DFT results

* FrTe₂Yb [R3̄m, #166]: HSE06 hybrid DFT magnitude of the largest Yb magnetic moment within atomic spheres 0.93 μ_B
* Cd₂Cl₈NaPb [P2/m, #10]: HSE06 hybrid DFT magnitude of the largest Pb magnetic moment within atomic spheres 0.19 μ_B, magnitude of the largest Cl magnetic moment within atomic spheres 0.13 μ_B
* CsAgFeCl6 [C2]: HSE06 hybrid DFT magnitude of the largest Fe magnetic moment within atomic spheres 4.08 μ_B, magnitude of the largest Ag magnetic moment within atomic spheres 0.42 μ_B, magnitude of the largest Cl magnetic moment within atomic spheres 0.21 μ_B
* BiCrO₃ [Pnma, #62]: HSE06 hybrid DFT magnitude of the largest Cr magnetic moment within atomic spheres 2.44 μ_B [measured: BiCrO3 (C2/c): ordered moment 2.55 μB (for Cr, by neutron diffraction)]
* CuO₁₀P₂Ti₂ [P2₁/c, #14]: HSE06 hybrid DFT magnitude of the largest Cu magnetic moment within atomic spheres 0.77 μ_B
* AgO₇Si₂Zr [C2, #5]: HSE06 hybrid DFT magnitude of the largest Ag magnetic moment within atomic spheres 0.54 μ_B
* BiMoO4 [Pnc2]: HSE06 hybrid DFT magnitude of the largest Mo magnetic moment within atomic spheres 0.45 μ_B
* Co₂F₈Ge [P1̄, #2]: HSE06 hybrid DFT magnitude of the largest Co magnetic moment within atomic spheres 2.64 μ_B
* monoclinic O₃V₂: HSE06 hybrid DFT magnitude of the largest V magnetic moment within atomic spheres 1.48 μ_B [measured: ordered moment 1.2 μB (monoclinic, for V, low-temperature insulating phase)]
* AgO₆PdPt₂ [Cmmm, #65]: HSE06 hybrid DFT magnitude of the largest Ag magnetic moment within atomic spheres 0.44 μ_B, magnitude of the largest O magnetic moment within atomic spheres 0.24 μ_B
* K5Hg3F12 [P-62m]: HSE06 hybrid DFT magnitude of the largest Hg magnetic moment within atomic spheres 0.11 μ_B
* AsCoIrO₆ [P3̄1c, #163]: HSE06 hybrid DFT magnitude of the largest Co magnetic moment within atomic spheres 2.62 μ_B, magnitude of the largest Ir magnetic moment within atomic spheres 0.84 μ_B
* BCaMnO₄ [Pnma, #62]: HSE06 hybrid DFT magnitude of the largest Mn magnetic moment within atomic spheres 3.29 μ_B
* Co₂Ni₃O₂₄P₆Sb [P1, #1]: HSE06 hybrid DFT magnitude of the largest Co magnetic moment within atomic spheres 2.66 μ_B, magnitude of the largest Ni magnetic moment within atomic spheres 1.88 μ_B, magnitude of the largest O magnetic moment within atomic spheres 0.30 μ_B
* F₈GeNi₂ [C2/m, #12]: HSE06 hybrid DFT magnitude of the largest Ni magnetic moment within atomic spheres 1.76 μ_B
* Fe₅Li₆O₁₂ [C2, #5]: HSE06 hybrid DFT magnitude of the largest Fe magnetic moment within atomic spheres 3.94 μ_B, magnitude of the largest O magnetic moment within atomic spheres 0.16 μ_B
* B₂CeClO₄ [P1̄, #2]: HSE06 hybrid DFT magnitude of the largest Ce magnetic moment within atomic spheres 0.94 μ_B
* Cl₆InPbV [P312, #149]: HSE06 hybrid DFT magnitude of the largest V magnetic moment within atomic spheres 1.76 μ_B
* CaCe₂K₃O₆ [C2/m, #12]: HSE06 hybrid DFT magnitude of the largest Ce magnetic moment within atomic spheres 0.85 μ_B
* GaMgMn₂O₆ [P1, #1]: HSE06 hybrid DFT magnitude of the largest Mn magnetic moment within atomic spheres 3.33 μ_B
* F₉Ir₂Ni [P321, #150]: HSE06 hybrid DFT magnitude of the largest Ni magnetic moment within atomic spheres 1.77 μ_B, magnitude of the largest Ir magnetic moment within atomic spheres 0.40 μ_B
* CoMg₂Nb₂O₈ [C2/c, #15]: HSE06 hybrid DFT magnitude of the largest Co magnetic moment within atomic spheres 2.63 μ_B
* Br₄FrKMn [P2₁/m, #11]: HSE06 hybrid DFT magnitude of the largest Mn magnetic moment within atomic spheres 4.38 μ_B
* BiCo₄O₈ [C2/m, #12]: HSE06 hybrid DFT magnitude of the largest Co magnetic moment within atomic spheres 0.96 μ_B
* IrNa₂O₆Rb₃ [C2/m, #12]: HSE06 hybrid DFT magnitude of the largest Ir magnetic moment within atomic spheres 0.81 μ_B, magnitude of the largest O magnetic moment within atomic spheres 0.25 μ_B
* Br₂Cl₄IrRb₂ [I4/mmm, #139]: HSE06 hybrid DFT magnitude of the largest Ir magnetic moment within atomic spheres 0.60 μ_B
* GeMnO₄Zn [Pnma, #62]: HSE06 hybrid DFT magnitude of the largest Mn magnetic moment within atomic spheres 4.25 μ_B
* Br₆CdIr [C2/m, #12]: HSE06 hybrid DFT magnitude of the largest Ir magnetic moment within atomic spheres 0.58 μ_B
* Ba2RhIr3Sb4 [P-4m2]: HSE06 hybrid DFT magnitude of the largest Rh magnetic moment within atomic spheres 0.53 μ_B, magnitude of the largest Ir magnetic moment within atomic spheres 0.37 μ_B
* Mn₈O₂₁ [P1̄, #2]: HSE06 hybrid DFT magnitude of the largest Mn magnetic moment within atomic spheres 2.71 μ_B, magnitude of the largest O magnetic moment within atomic spheres 0.16 μ_B
* C₃₀H₂₈Cu₂N₆O₁₂ [P1̄, #2]: HSE06 hybrid DFT magnitude of the largest Cu magnetic moment within atomic spheres 0.72 μ_B
* O₃TiY [Cc, #9]: HSE06 hybrid DFT magnitude of the largest Ti magnetic moment within atomic spheres 0.66 μ_B [measured: O3TiY (Pnma): ordered moment 0.77 μB (powder, for Ti, low temperature, neutron diffraction)]